FeGeS2 in Pnma, no. 62 / r²SCAN+rVV10 / largest atom-resolved magnetic moment 2.84 μ_B / spontaneous magnetization 0.00 T
copper oxyselenite (Cu2O(SeO3)) in C2/m, no. 12 / r²SCAN+U / largest atom-resolved magnetic moment 0.69 μ_B / spontaneous magnetization 0.00 T / energy of the lowest non-ferromagnetic order relative to the ferromagnetic state -16 meV per magnetic atom; vs expt.: Cu2O(SeO3) (P213): ordered moment 0.61 μB (for Cu, total ordered moment per Cu, two-sublattice ferrimagnetic model, neutron powder diffraction); Cu2O(SeO3) (P213): saturation moment per atom 0.1429 μB (single crystal, 2 K, SQUID magnetometry)
KU2Se6 in Pnma / r²SCAN+rVV10 (remark: the magnetic order is undecided) / largest atom-resolved magnetic moment 1.96 μ_B / spontaneous magnetization 0.00 T / energy of the lowest non-ferromagnetic order relative to the ferromagnetic state -1 meV per magnetic atom
In11Ni2Co5 in F222, no. 22 / r2SCAN meta-GGA (remark: the magnetic order is undecided) / largest atom-resolved magnetic moment 1.75 μ_B / spontaneous magnetization 0.23 T / Fermi-level spin polarization magnitude 15 % / energy of the lowest non-ferromagnetic order relative to the ferromagnetic state 1 meV per magnetic atom
Fe3Se in P4/nmm, no. 129 / r2SCAN meta-GGA (remark: the magnetic order is undecided) / largest atom-resolved magnetic moment 2.91 μ_B / spontaneous magnetization 1.51 T / Fermi-level spin polarization magnitude 3 % / energy of the lowest non-ferromagnetic order relative to the ferromagnetic state 2.3 meV per magnetic atom
VFe2O5 in Cc, no. 9 / r²SCAN+U / largest atom-resolved magnetic moment 3.92 μ_B / spontaneous magnetization 0.00 T / energy of the lowest non-ferromagnetic order relative to the ferromagnetic state -120 meV per magnetic atom
Cu3MoO6 in P-1 / r2SCAN meta-GGA (remark: the magnetic order is undecided) / largest atom-resolved magnetic moment 0.62 μ_B / spontaneous magnetization 0.09 T
Ru3MnAs8 in P2/m, no. 10 / r2SCAN meta-GGA / largest atom-resolved magnetic moment 3.01 μ_B / spontaneous magnetization 0.00 T / Fermi-level spin polarization magnitude 0.00 % / energy of the lowest non-ferromagnetic order relative to the ferromagnetic state -32 meV per magnetic atom
BiBa3O in P6_3/mmc, no. 194 / r2SCAN meta-GGA (remark: the magnetic order is undecided) / largest atom-resolved magnetic moment 0.04 μ_B / spontaneous magnetization 0.05 T / Fermi-level spin polarization magnitude 40 %
GaFe4Sb in P-62m, no. 189 / r2SCAN meta-GGA / largest atom-resolved magnetic moment 2.71 μ_B / spontaneous magnetization 1.20 T / Fermi-level spin polarization magnitude 49 % / energy of the lowest non-ferromagnetic order relative to the ferromagnetic state 25 meV per magnetic atom
InTiF4 in Cmc21 / r²SCAN+U / largest atom-resolved magnetic moment 0.70 μ_B / spontaneous magnetization 0.00 T / energy of the lowest non-ferromagnetic order relative to the ferromagnetic state -11 meV per magnetic atom
BiAu7Cr in P4mm, no. 99 / r2SCAN meta-GGA / largest atom-resolved magnetic moment 3.80 μ_B / spontaneous magnetization 0.00 T / Fermi-level spin polarization magnitude 0.00 % / energy of the lowest non-ferromagnetic order relative to the ferromagnetic state -5 meV per magnetic atom
Ti3Mn2N5 in P4/mmm, no. 123 / r2SCAN meta-GGA / largest atom-resolved magnetic moment 3.35 μ_B / spontaneous magnetization 0.21 T / Fermi-level spin polarization magnitude 6 % / energy of the lowest non-ferromagnetic order relative to the ferromagnetic state -36 meV per magnetic atom
Cu2Ni2MnGd in Imm2, no. 44 / r2SCAN meta-GGA / largest atom-resolved magnetic moment 7.10 μ_B / spontaneous magnetization 0.35 T / Fermi-level spin polarization magnitude 31 % / energy of the lowest non-ferromagnetic order relative to the ferromagnetic state -35 meV per magnetic atom
D019 PtCo3 / r2SCAN meta-GGA / largest atom-resolved magnetic moment 2.05 μ_B / spontaneous magnetization 1.47 T / Fermi-level spin polarization magnitude 43 % / energy of the lowest non-ferromagnetic order relative to the ferromagnetic state 98 meV per magnetic atom; vs expt.: saturation magnetisation 1.382 T (hexagonal)
SnMnIr2 in I-4m2, no. 119 / r2SCAN meta-GGA / largest atom-resolved magnetic moment 3.78 μ_B / spontaneous magnetization 0.00 T / Fermi-level spin polarization magnitude 0.00 % / energy of the lowest non-ferromagnetic order relative to the ferromagnetic state -92 meV per magnetic atom
InScEr in P6_3/mmc, no. 194 / r2SCAN meta-GGA (remark: 4f moments left out) / largest atom-resolved magnetic moment 0.26 μ_B / spontaneous magnetization 0.12 T / Fermi-level spin polarization magnitude 63 % / energy of the lowest non-ferromagnetic order relative to the ferromagnetic state 8 meV per magnetic atom
AlPd2Ce in Pnma, no. 62 / r2SCAN meta-GGA / largest atom-resolved magnetic moment 0.93 μ_B / spontaneous magnetization 0.00 T / Fermi-level spin polarization magnitude 0.00 % / energy of the lowest non-ferromagnetic order relative to the ferromagnetic state -23 meV per magnetic atom
vanadium dioxide (VO2) in I4/m, no. 87 / r²SCAN+U / largest atom-resolved magnetic moment 0.88 μ_B / spontaneous magnetization 0.32 T / Fermi-level spin polarization magnitude 100 % / energy of the lowest non-ferromagnetic order relative to the ferromagnetic state 10 meV per magnetic atom
Ti2NbAl2 in C2/m / r2SCAN meta-GGA / largest atom-resolved magnetic moment 0.43 μ_B / spontaneous magnetization 0.00 T / Fermi-level spin polarization magnitude 0.00 % / energy of the lowest non-ferromagnetic order relative to the ferromagnetic state -5 meV per magnetic atom
TiCo2Si4O12 in P-1, no. 2 / r²SCAN+U+rVV10 (remark: the magnetic order is undecided) / largest atom-resolved magnetic moment 2.57 μ_B / spontaneous magnetization 0.31 T / energy of the lowest non-ferromagnetic order relative to the ferromagnetic state 0.0 meV per magnetic atom
Tc5Ca4O20 in I4_1/a, no. 88 / r2SCAN meta-GGA (remark: the magnetic order is undecided) / largest atom-resolved magnetic moment 0.41 μ_B / spontaneous magnetization 0.03 T / energy of the lowest non-ferromagnetic order relative to the ferromagnetic state -1 meV per magnetic atom
MnNiS2 in Pnnm, no. 58 / r²SCAN+rVV10 / largest atom-resolved magnetic moment 4.07 μ_B / spontaneous magnetization 0.00 T / energy of the lowest non-ferromagnetic order relative to the ferromagnetic state -92 meV per magnetic atom
Al3Co9Fe4 in Pm-3m, no. 221 / OFR2 / largest atom-resolved magnetic moment 2.86 μ_B / spontaneous magnetization 1.53 T / Fermi-level spin polarization magnitude 10 % / energy of the lowest non-ferromagnetic order relative to the ferromagnetic state 105 meV per magnetic atom
RuK4O5 in C2, no. 5 / r2SCAN meta-GGA / largest atom-resolved magnetic moment 0.87 μ_B / spontaneous magnetization 0.00 T
Rh4La3CaO14 in Pmma, no. 51 / r2SCAN meta-GGA (remark: the magnetic order is undecided) / largest atom-resolved magnetic moment 0.61 μ_B / spontaneous magnetization 0.00 T / Fermi-level spin polarization magnitude 20 % / energy of the lowest non-ferromagnetic order relative to the ferromagnetic state 0.0 meV per magnetic atom
OsMnZr in Imma, no. 74 / r2SCAN meta-GGA / largest atom-resolved magnetic moment 3.12 μ_B / spontaneous magnetization 0.00 T / Fermi-level spin polarization magnitude 0.00 % / energy of the lowest non-ferromagnetic order relative to the ferromagnetic state -24 meV per magnetic atom
RuSiO5 in P2_1, no. 4 / r²SCAN+rVV10 / largest atom-resolved magnetic moment 1.08 μ_B / spontaneous magnetization 0.00 T / Fermi-level spin polarization magnitude 0.00 % / energy of the lowest non-ferromagnetic order relative to the ferromagnetic state -198 meV per magnetic atom
NiFe5 in P-3m1, no. 164 / r2SCAN meta-GGA / largest atom-resolved magnetic moment 2.96 μ_B / spontaneous magnetization 2.44 T / Fermi-level spin polarization magnitude 34 % / energy of the lowest non-ferromagnetic order relative to the ferromagnetic state 210 meV per magnetic atom
GaNiFe2 in P4/nmm, no. 129 / r2SCAN meta-GGA / largest atom-resolved magnetic moment 2.77 μ_B / spontaneous magnetization 1.31 T / Fermi-level spin polarization magnitude 27 % / energy of the lowest non-ferromagnetic order relative to the ferromagnetic state 53 meV per magnetic atom; vs expt.: GaNiFe2 (inverse Heusler, Hg2CuTi type, F-43m): saturation moment per atom 1.222 μB (SQUID magnetometry)
V2RuO6 in P4_2/mnm, no. 136 / r²SCAN+U / largest atom-resolved magnetic moment 1.07 μ_B / spontaneous magnetization 0.51 T / energy of the lowest non-ferromagnetic order relative to the ferromagnetic state 4 meV per magnetic atom
VCu2S2 in C2/m, no. 12 / r²SCAN+rVV10 / largest atom-resolved magnetic moment 1.65 μ_B / spontaneous magnetization 0.00 T / Fermi-level spin polarization magnitude 0.00 % / energy of the lowest non-ferromagnetic order relative to the ferromagnetic state -114 meV per magnetic atom